Computed values

| Formula | Symmetry | System | Functional | Remark | Result | experimental value |
|---|---|---|---|---|---|---|
| monoclinic Sc4CaSe5 | C2/m | - | DFT (r2SCAN) | - | unscreened plasma energy of free electrons 3.11 eV; least unscreened plasma energy over polarisations 2.19 eV; lowest plasmon 2.17 eV; width of clear window above plasmon 0.00 eV; plasmonic quality −ε1/ε2 at 633 nm 0.96; sunlight absorbed by an opaque piece 48 % | - |
| V5RhIr4 | P4/mmm | - | DFT (r2SCAN) | - | reflectance (450 nm) 64 %; reflectance (550 nm) 62 %; reflectance (633 nm) 60 %; reflectance (650 nm) 60 % | - |
| CrB | Cmcm | - | r2SCAN+D4 | - | spin moment of Cr 0.54 μB | - |
| tetragonal TiSi4C5 | I-4 | - | hybrid DFT (HSE06) | - | calculated band gap 2.7 eV | - |
| Mn2HfTeO8 | Cmmm | - | DFT-PBEsol | - | volume 11 Å³/atom | - |
| tetragonal CaSr2F6 | I4/mmm | - | a hybrid's calculation of manganese's light (HSE06 ΔSCF on r2SCAN+U's structure, scaled to measurement) | - | energy of Mn²⁺'s emission 2.4 eV | - |
| orthorhombic GaLa3O6 | Cmc21 | N_{O} center, site 4a at 0 0.45 0.7 | r2SCAN with HSE06 band edges | - | zero phonon line (electron capture at charge 0) 3.13 eV; relaxation energy (electron capture at charge 0) 0.99 eV; mean phonon energy (electron capture at charge 0) 45 meV; lower bound on the Huang Rhys factor (electron capture at charge 0) 21.7; emission peak if radiative (electron capture at charge 0) 2.14 eV | - |
| monoclinic SnPbI4 | C2/m | - | r2SCAN shifted to the HSE06 gap + SOC | - | refractive index at long wavelengths 2.62; electronic permittivity 6.87; refractive index at 589 nm 3.04; birefringence at long wavelengths 0.094; birefringence at 589 nm 0.271; onset of direct absorption at 1 per μm 2.10 eV | - |
| AlGaN2(10-10) contacted by HfN | - | - | r2SCAN with HSE06 band edges | this method failed its lab check | electron barrier 1.11 eV; hole barrier 3.08 eV | - |
| hexagonal Zr2Se | P63/mmc | - | optPBE-vdW | - | volume 22 Å³/atom | Zr2Se (Pnnm): volume = 19.91 Å³/atom (diffraction) |
| monoclinic ULaSe4 | C2/m | - | hybrid DFT (HSE06) | - | calculated least direct gap 1.79 eV | - |
| cubic indium fluoride | Pm-3m | - | DFT (r2SCAN) | - | field gradient Vzz (In) 0.00 ×10²¹ V/m²; field gradient Vzz (F) 14.2 ×10²¹ V/m²; field gradient's asymmetry (F) 0.00 | - |
| amorphous Sb32Ge13Te55 | - | - | r2SCAN+rVV10 | a learned potential made the glass; this method failed its lab check; its conductivities tend to be low | Allen-Feldman thermal conductivity (600 K) 0.156 W/(m K) | - |
| orthorhombic GaSr2N | Pnma | - | r2SCAN+rVV10 | - | colour CIELAB (L*) 56; colour CIELAB (a*) -3; colour CIELAB (b*) -8; colour CIELAB (C*) 8 | - |
| tetragonal InWTi2 | P4/mmm | +3% uniaxial strain along [110] | hybrid DFT (HSE06) | - | lowest optical phonon at the zone centre (negative if imaginary) 111.2 cm⁻¹ | - |
| In2Pd4Ca | - | (100) thin film, about 8 Å thick (on the ordered crystal's own axes), with Tl for the outermost In | DFT (LDA) | - | calculated band gap 0.0 eV | - |